Calculated properties

According to r²SCAN, La substituting for Sr (20-fold site) in SrCu3 in C2/m (1 in 9) has an a-axis length of 9.223 Å, a b of 5.327 Å, a lattice parameter c of 9.008 Å, an average nearest-neighbor distance at the 20-coordinate dopant site of 3.263 Å and a relative change in mean atomic volume of -0.254 %.
According to r²SCAN, FeGe2 in I4/mcm has a D(E) averaged from about 0.2 eV below to about 0.2 eV above E$_{F}$ of 0.401 states/eV per atom, a spin polarization around the Fermi energy of -8.19 % and a largest atomic spin magnetic moment of 1.965 μ_B. In experiments on it, the ordered moment is 1.2 μB (tetragonal Al2Cu type, for Fe).